{"formula": "SiP2O7", "sg": "P21/c, no. 14", "xc": "HSE06", "calculated band gap [eV]": 7.5}
{"formula": "TeSeO4", "sg": "Ima2, no. 46", "xc": "HSE06", "calculated band gap [eV]": 4.1}
{"formula": "C18H12ClN3O3", "sg": "P-1", "case": "at 2 GPa", "xc": "DSH", "calculated band gap [eV]": 3.9}
{"formula": "ordered Zr0.5Ti3.5AuAg", "sg": "I4mm, no. 107", "case": "+2.25% biaxial strain in the (001) plane, other dimensions held", "xc": "LAK", "calculated band gap [eV]": 0.0}
{"formula": "TlOCl", "sg": "Pmmn, no. 59", "xc": "rVV10", "calculated band gap [eV]": 0.4}
{"formula": "tetragonal YOF", "sg": "P4/nmm", "xc": "r2SCAN", "calculated band gap [eV]": 5.6, "experiment": "YOF (R-3m): band gap 7.2 eV (powder)"}
{"formula": "LiNa2SbSeS3", "sg": "Cm, no. 8", "xc": "HSE06", "calculated band gap [eV]": 2.7}
{"formula": "ordered Cs0.5Rb0.5Br", "sg": "R-3m, no. 166", "case": "at 3 GPa", "xc": "AM05", "calculated band gap [eV]": 4.7}
{"formula": "CoGeOSe", "sg": "Pca21, no. 29", "xc": "HSE06", "calculated band gap [eV]": 2.0}
{"formula": "Ag3SnF7", "sg": "Cm, no. 8", "case": "at 2 GPa", "xc": "HSE06", "calculated band gap [eV]": 2.6}
{"formula": "TaPt2", "sg": "Immm", "case": "at 6 GPa", "xc": "HSE06", "calculated band gap [eV]": 0.0}
{"formula": "Sc6SiTe5", "sg": "C2/m, no. 12", "xc": "HSE06", "calculated band gap [eV]": 0.0}
{"formula": "TiOs2Sn", "sg": "Fm-3m, no. 225", "xc": "HSEsol", "calculated band gap [eV]": 0.6}
{"formula": "ZrAs2Se", "sg": "P4mm, no. 99", "xc": "HSE06", "calculated band gap [eV]": 0.0}
{"formula": "cubic SrHfO3", "sg": "Pm-3m, no. 221", "case": "started as Pm-3m", "xc": "GW (G0W0 from PBE)", "calculated band gap [eV]": 5.6, "experiment": "band gap 6.1 eV (cubic perovskite)"}
{"formula": "CO2", "sg": "Cmce", "case": "at 4 GPa", "xc": "rVV10", "calculated band gap [eV]": 6.4}
{"formula": "LiCaBi (100) surface", "sg": "Pnma, no. 62", "case": "15.4 Å film", "xc": "HSE06", "calculated band gap [eV]": 0.9}
{"formula": "MgZn2Br6·6H2O", "sg": "Immm, no. 71", "xc": "HSE06", "calculated band gap [eV]": 5.1}
{"formula": "CuAl0.75B0.25Se2", "sg": "I-42d, no. 122", "case": "statistically disordered mixed crystal", "xc": "HSE06", "calculated band gap [eV]": 2.4}
{"formula": "BaY2F8", "sg": "C2/m", "xc": "HSE06", "calculated band gap [eV]": 9.5}
{"formula": "YbCo2Si2", "sg": "I4/mmm, no. 139", "xc": "r2SCAN", "calculated band gap [eV]": 0.0}
{"formula": "CaMg3Se4", "sg": "Cm, no. 8", "case": "at 1 GPa", "xc": "GW (G0W0 from r²SCAN)", "calculated band gap [eV]": 3.4}
{"formula": "CsTb2Ag3Se5", "sg": "Cmcm", "xc": "r²SCAN+rVV10", "remark": "4f levels left out", "calculated band gap [eV]": 1.6}
{"formula": "ilmenite-type CaSnO3", "xc": "LDA (VWN)", "calculated band gap [eV]": 3.0, "experiment": "band gap 4.4 eV (powder, optical absorption)"}
{"formula": "PtCu2Al", "sg": "F-43m, no. 216", "xc": "LDA", "calculated band gap [eV]": 0.0}
{"formula": "CaFe2O4-type BaLa2O4", "xc": "DD-r²SCANH with spin-orbit coupling", "calculated band gap [eV]": 5.4}
{"formula": "cubic perovskite CsSrCl3", "xc": "HSE06", "calculated band gap [eV]": 6.4}
{"formula": "Li3SbS4", "sg": "I-42m", "xc": "r²SCAN+D3(BJ)", "calculated band gap [eV]": 2.7}
{"formula": "Ag16Cu8OsO4(PO4)7", "sg": "P1, no. 1", "xc": "HSE06", "calculated band gap [eV]": 1.3}
{"formula": "L12 NbRu3", "case": "-1.6% biaxial strain in the (111) plane", "xc": "HSE06", "calculated band gap [eV]": 0.0, "experiment": "unstrained NbRu3 (phase not stated): band gap 0 eV (a metal, no gap)"}
{"formula": "Sb5GaP5As", "sg": "Pmm2, no. 25", "xc": "HSE06", "calculated band gap [eV]": 0.0}
{"formula": "CsNbN2", "sg": "Fd-3m, no. 227", "xc": "HSE06", "calculated band gap [eV]": 2.6}